Tables give the first ionization potential of lithium (Li) as 5.39 eV. The first ionization potential of beryllium (Be) is 9.32 eV. For boron (B), the first ionization potential is 8.30 eV. The first ionization potential of the carbon (C) atom is 11.26 eV. Nitrogen (N) has a first ionization potential of 14.53 eV. In the gas phase, oxygen (O) has a first ionization potential of 13.62 eV as a free atom.